Calculated properties

When Gd4Ni3Ru3Ga2 [No. 12] is calculated with r2SCAN, the theoretical density is 10.14 g/cm3, the decomposition energy ΔEd (compound minus competing phases) is 14 meV atom⁻¹, the atomisation energy per atom is 4.99 eV per atom and the density of states at the Fermi level is 0.56 per eV per atom.
When AgScSe2 [No. 164] is calculated with r2SCAN, of the electrons alone, at long wavelengths, the refractive index anisotropy (Δn) is 0.035 and the RI is 3.236.
We ran r2SCAN on PdSn2 [No. 64] and found that its solar absorptivity of a planar surface is 34 %, its localised surface plasmon Q factor (−ε1/ε2) for 250 nm light is 0.59, its reflectivity at 250 nm is 54 % and its visible light transmittance of a film 10 nm thick is 13 %.
When CaLu2Po4 [No. 74] is calculated with r2SCAN+rVV10, the cell volume per atom is 35.0 Å³/atom.
When CaCuH [R-3m] is calculated with r2SCAN, the theoretical density is 3.56 g/cm3, the atomisation energy per atom is 3.06 eV per atom and the density of states at the Fermi level is 0.26 per eV per atom.
When CsYO2 [No. 122] is calculated with r2SCAN (remark: without LO-TO splitting), the highest phonon wavenumber at q = 0 (without LO–TO splitting) is 679 cm^-1.
We ran r2SCAN on CaGa2Se2S2 [No. 66] and found that its magnetic moment per atom is 0.00 Bohr magnetons per atom.
We ran PBEsol on Th3P4-type Th3Sb4 and found that its fully quasi-harmonic average linear thermal expansivity at 300 K using the PBEsol functional is 9.3 ppm/°C and its degree of compensation of positive thermal expansion by NTE modes at T = 300 K, calculated with PBEsol is 0.0 %.
In the lab, BaS3 (P-421m) shows an optical gap of 2.6 eV (give or take 0.1, at room temperature, from a Tauc plot of transmittance, on a polycrystalline film). We ran WC on barium trisulfide [No. 113] and found that its calculated Eg^dir is 1.300 eV.
We ran PBEsol on Hf2ZrTiSe8 [No. 121] and found that its calculated band-gap energy is 0.24 eV.
We ran PBE on TiV5B2 [Pmmn] and found that its cell volume per atom is 11.7 Å³/atom.
When Hg2SnCl6 [P-1] is calculated with r2SCAN, the cell volume per atom is 26.8 Å³/atom.
When GaAl3Sb2As2 [No. 115] is calculated with PBEsol (remark: doubtful), the static dielectric constant is 14.5.
As measured, NbC (Fm-3m) at ambient pressure has a volume of 11.16 Å³/atom (diffraction). When rocksalt columbium carbide [No. 225] (external pressure of 7.5 GPa) is calculated with PBEsol, the cell volume per atom is 10.8 Å³/atom.
We ran G0W0@r2SCAN, before the exciton on CsKS [No. 129] and found that its one-shot GW bandgap before subtracting the exciton binding energy is 4.19 eV.
When Li2HgSiTe4 [No. 121] (gap: HSE06, wavelength: 2000, thickness: 500) is calculated with an independent-particle absorption spectrum (r2SCAN+rVV10, shifted to HSE06's gap), the calculated blueshift of the optical absorption onset from the electronic band gap is 0.09 eV, the difference in optical absorption threshold between polarizations is 0.14 eV, the α(2000 nm) is 0.00 per μm, the theoretical maximum solar cell efficiency for a film 500 nm thick is 27.1 %, the index of refraction at 2000 nm is 2.78 and the birefringence Δn at 2000 nm is 0.151.
When B1 calcium monoselenide (under biaxial strain of -3% in the (001) plane, other dimensions fixed) is calculated with PBE, the reciprocal of the direction-averaged inverse hole effective mass is 0.372 m_e.
When Li2AgSb [F-43m] is calculated with r2SCAN, the calculated minimum direct band gap is 0.65 eV.
We ran r2SCAN on Mg5ScAl7Si5N18 [No. 1] and found that its decomposition energy ΔEd (compound minus competing phases) is 29 meV atom⁻¹.
When TiPt3 [Pmmn] is calculated with r2SCAN, the theoretical density is 17.40 g/cm3, the decomposition energy ΔEd (compound minus competing phases) is 42 meV atom⁻¹, the atomisation energy per atom is 6.31 eV per atom and the density of states at the Fermi level is 0.38 per eV per atom.
In the lab, YIr (phase not stated) shows a formation enthalpy of -132 kJ/mol (298 K, high temperature calorimetry). When YIr [No. 62] is calculated with r2SCAN, the formation energy per atom is -0.79 eV per atom.
We ran r2SCAN on NaLiCr2S4 [Imma] and found that its theoretical density is 3.25 g/cm3, its decomposition energy ΔEd (compound minus competing phases) is 32 meV atom⁻¹ and its atomisation energy per atom is 3.93 eV per atom.
We ran PBE on ScInN2 [P3m1] (-3% biaxial strain in the (0001) plane, other dimensions held) and found that its calculated Eg^dir is 1.569 eV.
Experiment gives HgS (cinnabar (red), P3121) a formation enthalpy of -13.9 kcal/mol. We ran PBE on mercury(II) sulfide [No. 160] and found that its formation energy per atom is -0.05 eV per atom.